AlVO3 (P-1, triclinic) by r2SCAN+U → aluminum electric field gradient (Vzz) 0.65 ×10²¹ V/m², asymmetry parameter η of the Al EFG tensor 0.37, size of the Al NMR quadrupolar coupling CQ 2.31 MHz, frequency of the uppermost Al NQR line 0.676 MHz, vanadium electric field gradient (Vzz) 7.24 ×10²¹ V/m², asymmetry parameter η of the V EFG tensor 0.64
TiTa3Fe4 (P4/mmm, tetragonal) by r²SCAN → Im ε_inter at ħω = 3 eV 21, Im ε_inter at ħω = 5 eV 14
NbMnAl (P63/mmc, hexagonal), opposite spins on successive (11-20) layers by HSE06 → average volume per atom 16 Å³ per atom
chalcopyrite AgGaS2 (I-42d) by r²SCAN → V(300 K) 21.70 Å³ per atom, crystal density (300 K) 4.62 g/cm³, bulk modulus K0 in the static approximation 68 GPa, K(T = 0 K) 67 GPa; vs experimental value: volume = 21.30 Å³/atom (diffraction), density = 4.58 g/cm³, bulk modulus = 72.2 GPa (average of published measurements)
amorphous InGaZnO4, Se on In's site, mean over sites by HSE06 (remark: this method missed its lab check; a learned potential made the glass; only 3 of 6 sites gave a value; often inside a band) → vertical level position in the gap measured from EV, charge change +2 to +3 -0.66 eV, vertical trap depth below the conduction band edge for q = +2 → +3 3.29 eV, vertical level position in the gap measured from EV, charge change +1 to +2 -0.34 eV, vertical trap depth below the conduction band edge for q = +1 → +2 3.03 eV
Ba5V4O15 (P-3m1, trigonal) by HLE17 → conduction-band effective mass 1.51 mₑ
CsYCoCl6 (C2) by r2SCAN+U+rVV10 → average QTAIM charge of Cs 0.90 e, average QTAIM charge of Y 2.19 e, average QTAIM charge of Co 1.29 e, average QTAIM charge of Cl -0.73 e
C5H4O2N2 (P21, monoclinic) by r2SCAN+rVV10 → average QTAIM charge of C 0.79 e, average QTAIM charge of H 0.27 e, average QTAIM charge of O -1.23 e, average QTAIM charge of N -1.28 e
HfTi2O (Cmmm, orthorhombic) by r²SCAN → ħω_p,a 4.5 eV, ħω_p,b 3.5 eV, c-axis plasma frequency 3.4 eV
Co2NbSn (Fm-3m, cubic), 119Sn nuclear gamma resonance (NGR) spectrum by r²SCAN → δ(Sn) relative to CaSnO3 or SnO2 1.10 mm/s, tin quadrupole splitting Δ 0.00 mm/s
Y5Pt3(10-11) (P63/mcm, hexagonal), a half layer of Y termination above Pt by r²SCAN → surface energy γ 1.1 J m⁻²
NiIr5Zn6 (Cmmm) by r²SCAN → DOS(EF) 0.51 per eV per atom
Cs5RbPtTe2(051) (Amm2, orthorhombic) by r2SCAN+rVV10 (remark: perhaps lowered by a distortion) → surface energy γ 0.4 J m⁻²
LiTl2SbS4 (I-4, tetragonal) by r2SCAN+rVV10 → E_hull 34 meV per atom, crystal binding energy relative to isolated atoms 3.23 eV per atom, ρ 5.23 g/cm³, ΔEf with SOC -0.511 eV per atom
NiPtSi2 (P21/m, monoclinic), dilute-limit As incorporation by r²SCAN (remark: it replaces Si) → solution energy E_sol at solute saturation 0.84 eV, ΔV 3.7 Å³ per solute atom
Sb2TeS2 (R-3m, rhombohedral) by HSE06 → theoretical direct band gap 1.27 eV, theoretical energy gap including spin-orbit interaction 1.09 eV, theoretical Eg^dir (with SOC) 1.15 eV